{"formula": "Ag2Ti4O9", "sg": "C2/m", "case": "interstitial Ti", "xc": "r2SCAN with HSE06 band edges", "remark": "further charges may be stable", "ZPL of the conduction-band-to-defect transition (initial charge state +3) [eV]": 1.81, "lattice relaxation energy for electron capture by the +3 charge state [eV]": 0.52, "mean energy of the phonons coupled to electron capture by a center of charge +3 [meV]": 53, "lower bound on the Huang–Rhys factor S for electron capture in charge state +3": 9.9, "classical barrier height Eb for radiationless electron capture at defect charge +3 [eV]": 0.80, "luminescence peak if a centre of charge +3 captures an electron radiatively [eV]": 1.29}
{"formula": "CdPtGeO5", "sg": "C2/c", "case": "Li_Cd", "xc": "hybrid DFT (HSE06)", "remark": "further charges may be stable", "acceptor level (0/-) above Ev [eV]": 0.56, "acceptor level (0/-) below Ec [eV]": 1.80}
{"formula": "KLiSnAs2", "sg": "C2/m", "xc": "r2SCAN+rVV10 shifted to the HSE06 gap", "n(589 nm) at 11° from c": 2.95, "RI at 589 nm (along b)": 3.04, "589 nm refractive index along an indicatrix axis inclined at 21° to a": 3.25}
{"formula": "Zn3TeS2", "sg": "Cc", "case": "V_Te, defect formation energy minimized over growth conditions", "xc": "r2SCAN with HSE06 band edges", "defect formation enthalpy with the Fermi energy at midgap [eV]": 2.10}
{"formula": "La2RhPd3Sb4", "sg": "P-4m2", "xc": "DFT (r2SCAN)", "La 5d orbital occupancy per atom": 2.1, "La 5d-band center vs. EF (occupied states) [eV]": -2.43, "La 4f orbital occupancy per atom": 0.2, "La 4f-band center vs. EF (occupied states) [eV]": -1.74, "Rh 4d orbital occupancy per atom": 8.5, "Rh 4d-band center vs. EF (occupied states) [eV]": -2.21}
{"formula": "SiTeS", "sg": "C2/m", "xc": "DFT (r2SCAN)", "average volume per atom [A^3/atom]": 32.8}
{"formula": "KLiNpBr6", "sg": "P-31c", "xc": "r2SCAN+rVV10", "me* [m0]": 47.00}
{"formula": "NbOI2", "sg": "C2", "xc": "r2SCAN+rVV10", "elastic tensor component C11 [GPa]": 29.0, "elastic tensor component C12 [GPa]": 6.9, "elastic tensor component C13 [GPa]": 18.0, "elastic tensor component C22 [GPa]": 128, "elastic tensor component C23 [GPa]": 9.5, "elastic tensor component C33 [GPa]": 94.0}
{"formula": "Sr2PtHfO6", "sg": "C2/m", "xc": "DFT (r2SCAN)", "static dielectric constant ε0": 18.2}
{"formula": "triclinic Ag2Mo2O7", "case": "+1% (100) biaxial strain", "xc": "r2SCANh", "theoretical bandgap [eV]": 3.14, "lab value": "unstrained Ag2Mo2O7 (P-1): band gap = 2.63 eV (diffuse reflectance)"}
{"formula": "Zr2NiAl3(10-11) surface", "sg": "R-3m", "case": "NiAl2 termination above Zr", "xc": "DFT (r2SCAN)", "workfunction [eV]": 4.59}
{"formula": "FeSi2", "sg": "P4/mmm", "xc": "DFT (r2SCAN)", "average volume per atom [A^3/atom]": 12.2, "lab value": "volume = 12.47 Å³/atom (diffraction)"}
{"formula": "Fe9Co4Zn12", "sg": "I4/mmm", "xc": "r2SCAN, with faces that a learned potential relaxed and DFT didn't", "E_form of a 5 nm particle from MLFF-relaxed slabs not re-relaxed in DFT [eV/atom]": 0.158}
{"formula": "Ca4Pt2Au", "sg": "R-3m", "xc": "DFT (r2SCAN)", "ε2^inter(0.5 eV)": 46, "ε2^inter(0.75 eV)": 62, "ε2^inter(1 eV)": 39, "ε2^inter(1.25 eV)": 21, "ε2^inter(1.5 eV)": 14, "ε2^inter(2 eV)": 8.5}
{"formula": "SrCu3Mn4O12", "sg": "Im-3", "case": "temperature: 600 K", "xc": "r2SCAN+U", "lattice contribution to the thermal conductivity [W/m·K]": 8.3, "isotope-pure lattice thermal conductivity (LTC) [W/m·K]": 8.3, "lattice thermal conductivity including grain-boundary scattering (100 nm grains) [W/m·K]": 5.8, "lattice thermal diffusivity [mm²/s]": 2.0, "CV [MJ/(m³ K)]": 4.04, "heat-capacity-weighted anharmonic phonon linewidth as a percentage of frequency": 2.3}
{"formula": "MnGe4", "sg": "Im-3m", "xc": "DFT (LDA)", "density of electronic states g(E) within roughly 0.4 eV on either side of the Fermi level [states/eV per atom]": 0.673, "electron spin polarization in an energy window around EF [%]": 3.59, "highest spin moment of any atom [μB]": 2.306}
{"formula": "PdNi6Co3Sn2", "sg": "P-3m1", "xc": "DFT (PBEsol)", "enthalpy of formation [eV/atom]": 0.03}
{"formula": "ZnInGaO4", "sg": "R3m", "case": "La on Ga's site", "xc": "r2SCAN with HSE06 band edges", "ZPL of the conduction-band-to-defect transition (initial charge state +1) [eV]": 2.58, "lattice relaxation energy for electron capture by the +1 charge state [eV]": 0.66, "mean energy of the phonons coupled to electron capture by a center of charge +1 [meV]": 53, "luminescence peak if a centre of charge +1 captures an electron radiatively [eV]": 1.92, "spectral width of the emission at T = 300 K (e⁻ capture, initial q = +1) [eV]": 0.50}
{"formula": "La2ZrPt4Ga3", "sg": "P-4m2", "xc": "DFT (r2SCAN)", "volume-normalized absorption cross section of a small nanosphere in water (400–700 nm) [μm²/μm³]": 19, "volume-normalized absorption cross section of a small nanosphere in water (700–1350 nm) [μm²/μm³]": 6.8}
{"formula": "SrAl4O7", "sg": "C2/c", "xc": "DFT (r2SCAN)", "phonon frequency ω of the mode with the highest Raman intensity [cm⁻¹]": 398, "percent of the area under the Raman spectrum due to the strongest band": 20, "Raman scattering efficiency of the most intense mode [×10⁻⁹ per cm per sr]": 10, "Raman scattering efficiency dS/dΩ summed over all modes [×10⁻⁹ per cm per sr]": 49, "average electronic permittivity εel": 2.66}
{"formula": "Li24Zr15N28", "sg": "P3", "xc": "r2SCANh", "total magnetic moment per atom [Bohr magnetons per atom]": 0.00}
{"formula": "Li2CaPbBr6", "sg": "R3", "xc": "DD-r2SCANH", "theoretical bandgap [eV]": 5.69}
{"formula": "AgCuCd2F8", "sg": "P-1", "xc": "r2SCAN+U", "total magnetic moment per atom [Bohr magnetons per atom]": 0.00}
{"formula": "BaAs2Te2Se6", "sg": "P-1", "xc": "r2SCAN+rVV10", "hole mass along an axis tilted 3° from [011] [m0]": 0.26, "hole mass along an axis tilted 14° from [11−1] [m0]": 0.95, "hole mass along an axis tilted 23° from [1−10] [m0]": 2.9}